Computed values

1. NaTl4O2I (C2/c): r²SCAN+rVV10 mean atomic volume 26.4 A^3/atom
2. NiAl$_2$ (No. 164): rSCAN mean atomic volume 13.5 A^3/atom
3. MgZn2O3 (Cm), +0.8% biaxial strain in the (001) plane: LDA mean atomic volume 11.5 A^3/atom
4. KMn$_2$P$_2$ (No. 62): r2SCAN mean atomic volume 20.5 A^3/atom
5. Y$_2$MgMnO$_6$ (No. 14): PBE mean atomic volume 11.1 A^3/atom
6. LaGa$_4$ (No. 139): r²SCAN+rVV10 mean atomic volume 20.1 A^3/atom
7. LiGaSe2 (I-42d): LDA mean atomic volume 22.3 A^3/atom [measured: LiGaSe2 (Pna21): volume 22.98 Å³/atom (diffraction)]
8. LaNi$_2$Si$_2$ (No. 139): PW91 mean atomic volume 16.5 A^3/atom
9. 3R-CaSi2 (R-3m): r2SCAN mean atomic volume 22.4 A^3/atom [measured: CaSi2 (P-3m1): volume 22.25 Å³/atom (diffraction)]
10. Ca2Rh (Fm-3m): r2SCAN mean atomic volume 27.1 A^3/atom
11. pyrite iron disulphide, external pressure of 20 GPa: PET-OMAD-S (machine-learned potential) mean atomic volume 11.4 A^3/atom [measured: FeS2 (Pa-3) at ambient pressure: volume 13.25 Å³/atom (295 K, diffraction)]
12. hcp magnesium metal (No. 194), external pressure of 6 GPa: PET-OMat-S (machine-learned potential) mean atomic volume 19.9 A^3/atom [measured: Mg (P63/mmc) at ambient pressure: volume 23.79 Å³/atom (diffraction)]
13. half-Heusler titanium cobalt antimonide (No. 216): WC mean atomic volume 16.7 A^3/atom
14. TaRuRhTi (No. 99): PBEsol mean atomic volume 14.9 A^3/atom
15. ZnO (F-43m): PBE mean atomic volume 12.4 A^3/atom [measured: ZnO (P63mc): volume 11.90 Å³/atom (293 K, diffraction)]
16. face-centered cubic elemental silver, external pressure of 15 GPa: PBEsol mean atomic volume 15.1 A^3/atom [measured: Ag (Fm-3m) at ambient pressure: volume 17.05 Å³/atom (293 K, diffraction)]
17. NiPt5Cu4 (P42): PBE mean atomic volume 13.9 A^3/atom
18. KAuTe$_2$ (No. 12): rev-vdW-DF2 mean atomic volume 34.1 A^3/atom
19. Pr$_2$Co$_3$Si$_5$ (No. 72): PBE mean atomic volume 15.9 A^3/atom
20. TlCoCl3 (P63/mmc): r²SCAN+rVV10 mean atomic volume 23.5 A^3/atom
21. alpha-elemental tin (No. 227), (001) biaxial strain, ε = +3%: GFN1-xTB (tight binding) mean atomic volume 35.0 A^3/atom [measured: unstrained Sn (Fd-3m): volume 34.19 Å³/atom (diffraction)]
22. Li2AgSn (F-43m): LDA mean atomic volume 16.3 A^3/atom [measured: volume 17.58 Å³/atom (diffraction)]
23. Rb$_2$HfI$_6$ (No. 128): r²SCAN+rVV10 mean atomic volume 41.6 A^3/atom
24. cubic titanium monocarbide, (001) biaxial strain, ε = +0.8%: GFN1-xTB (tight binding) mean atomic volume 9.9 A^3/atom [measured: unstrained TiC (Fm-3m): volume 10.13 Å³/atom (diffraction)]